Computed values

When Ag3IrF7 [Cm] is calculated with r2SCAN, the Curie Weiss temperature is -0.12 K.

When TiMn2Co [F-43m] is calculated with r2SCAN, the net moment is 0.25 μB/atom.

When Na2BaCoV2O8 [P-3, trigonal] is calculated with r2SCAN+U, the field gradient Vzz (Na) is 0.33 ×10²¹ V/m², the field gradient's asymmetry (Na) is 0.22, the quadrupole coupling size (Na) is 0.827 MHz, the highest NQR line (Na) is 0.417 MHz, the field gradient Vzz (Ba) is -15.4 ×10²¹ V/m² and the field gradient's asymmetry (Ba) is 0.00.

We ran r2SCAN on YMg2 [Fd-3m] and found that its reflectance (450 nm) is 51 %, its reflectance (550 nm) is 50 %, its reflectance (633 nm) is 45 % and its reflectance (650 nm) is 49 %.

When Sc4MgAs4Te [P4/nmm] is calculated with r2SCAN+rVV10, the density is 4.88 g/cm³, the energy above competing phases is 43 meV/atom, the cohesive energy is 4.79 eV/atom and the states at Fermi level is 0.10 per eV per atom.

We ran r2SCAN+U on Ca2Mn(PO4)2·2H2O [P-1] (at 300 K) and found that its lattice thermal conductivity within one 100 nm grain (a) is 3.2 W/(m K), its lattice thermal conductivity within one 100 nm grain (b) is 2.8 W/(m K) and its lattice thermal conductivity within one 100 nm grain (c) is 2.5 W/(m K).

We ran r2SCAN+rVV10 on Si2Te3 [P-31m, trigonal] (at 600 K) and found that its frequency below which heat is carried (50%) is 36 cm-1 and its frequency below which heat is carried (90%) is 65 cm-1.

We ran PBEsol on SrBa3S4 [R-3m] (on the lattice of SrPb3S4) and found that its lowest optical phonon at the zone centre (negative if imaginary) is 74.34 cm⁻¹, its mean electronic relative permittivity is 5.598, its long-wavelength refractive index (mean over directions) is 2.366 and its birefringence (extraordinary less ordinary index) is 0.007.

We ran strained cells' levels (r2SCAN, without spin-orbit coupling) on ZrSnTe3 [Pnma, orthorhombic] and found that its holes' deformation potential is 1.3 eV.

We ran r2SCAN+rVV10 with HSE06 band edges on nitrogen substituting for tellurium (N(Te)) in ordered ZnTe0.25Se0.75 [P-43m, cubic] and found that its transition level above valence band (0/-1) is 0.10 eV and its transition level below conduction band (0/-1) is 2.03 eV.

When the InxGa1−xSb (x = 0.25)/In0.25Al0.4375Ga0.3125Sb heterojunction (substrate: GaSb(001)) is calculated with HSE06 with spin–orbit coupling, the electron barrier from the first layer into the second is 0.461 eV, the hole barrier from the first layer into the second is 0.185 eV, the theoretical first layer's gap is 0.400 eV and the theoretical second layer's gap is 1.05 eV.

We ran r2SCAN+rVV10 on amorphous magnesium aluminum silicon oxide (Mg0.38Al0.31Si0.31O1.465) (remark: a learned potential made the glass) and found that its harmonic heat capacity (100 K) is 0.263 J/(g K), its harmonic heat capacity (150 K) is 0.440 J/(g K), its harmonic heat capacity (200 K) is 0.588 J/(g K), its harmonic heat capacity (250 K) is 0.709 J/(g K), its harmonic heat capacity (300 K) is 0.804 J/(g K) and its harmonic heat capacity (400 K) is 0.939 J/(g K).

We ran r2SCAN shifted to the HSE06 gap with spin–orbit coupling on AgInSnTe4 [I-4, tetragonal] and found that its refractive index at 589 nm (across c) is 3.73 and its refractive index at 589 nm (along c) is 3.74.

We ran HSE06 on VCrPt4 [Pmmm, orthorhombic] (remark: doubtful: the cells may be in different spin or electronic states, so their differences needn't come from the stated change) and found that its net moment is 0.75 μB/atom.

We ran r2SCAN+rVV10 on Ca2SnS4 [Ama2, orthorhombic] and found that its mean Bader basin volume (Ca) is 14.2 Å³, its mean Bader basin volume (Sn) is 16.6 Å³ and its mean Bader basin volume (S) is 31.0 Å³.

We ran r2SCAN on CuNiSe2 [P-1, triclinic] and found that its energy of formation is -0.26 eV/atom.

When CaFe2NpO6 [P1, triclinic] is calculated with r2SCAN+U, the effective density of valence states at 300 K is 7.8e+20 per cm³, the distance to the next valence band of its spin is 0.88 eV and the distance to the valence top of the other spin is 0.03 eV.

When chloranil (C6Cl4O2) (at 3 GPa) is calculated with r2SCAN+D3(BJ) (remark: doubtful), the mean electron mass is 2.53 m_e.

We ran r2SCAN on Y5ZrRu6 [Immm, orthorhombic] and found that its nearest neighbours (Zr–Ru) is 2.82 Å and its nearest neighbours (Y–Ru) is 2.87 Å.

When Y6Ni2Al [Immm] is calculated with r2SCAN, the mean Bader charge (Y) is 1.08 e, the mean Bader charge (Ni) is -2.06 e and the mean Bader charge (Al) is -2.37 e.

We ran r2SCAN+U on CeEuCr2O6 [Imm2, orthorhombic] and found that its site moments (Ce) is 0.63 μB and its site moments (Eu) is 6.23 μB.

We ran r2SCAN on BaTl4 [C2/m, monoclinic] and found that its theoretical band gap with spin-orbit coupling is 0.00 eV.

When Li2SmErSe4 [P2/m] is calculated with r2SCAN, the distance to the next valence band is 0.04 eV.

When Ti6CTe [R-3m, rhombohedral] is calculated with r2SCAN, the mean interband ε2 from 800 to 2500 nm is 33.

We ran r2SCAN on BaNb2O6 [Pbam, orthorhombic] and found that its isochoric specific heat at 298 K is 0.416 J/(g K).

When a MnIr (110) contact to GdNbO4 (010) is calculated with r2SCAN+rVV10 with HSE06 band edges (remark: this method failed a lab check: a barrier's change between two metals on one substrate; 4f levels left out), the electron barrier is 0.845 eV and the hole barrier is 4.34 eV.

When CrVO4 [P2_1, monoclinic] is calculated with r2SCAN+U, the field gradient Vzz (Cr) is -0.82 ×10²¹ V/m², the field gradient's asymmetry (Cr) is 0.96, the quadrupole coupling size (Cr) is 2.98 MHz, the highest NQR line (Cr) is 1.70 MHz, the field gradient Vzz (V) is -5.05 ×10²¹ V/m² and the field gradient's asymmetry (V) is 0.70.

We ran r2SCAN on CuAuAl [I4mm, tetragonal] and found that its quadrupole coupling size (Al) is 2.68 MHz and its highest NQR line (Al) is 0.805 MHz.

When LiIn5S4Se4 [P-42m] (+2% uniaxial strain along [110], other dimensions held) is calculated with PBEsol, the mean electron mass is 0.15 m_e.

We ran r2SCAN on BaZrO3 [I4/mcm, tetragonal] and found that its volume is 14.9 Å³/atom. In the lab, BaZrO3 (Pm-3m) shows a volume of 14.73 Å³/atom (diffraction).

When RbSrHgBi [F-43m, cubic] is calculated with HSE06, the theoretical least direct gap is 1.22 eV, the theoretical band gap with spin-orbit coupling is 0.70 eV and the theoretical least direct gap with spin-orbit coupling is 0.70 eV.

We ran r2SCAN with hybrid band edges on a-P0.7Y0.3O1.6N0.4 deposited on GaN (remark: a learned potential made the glass) and found that its hole barrier is 0.78 eV.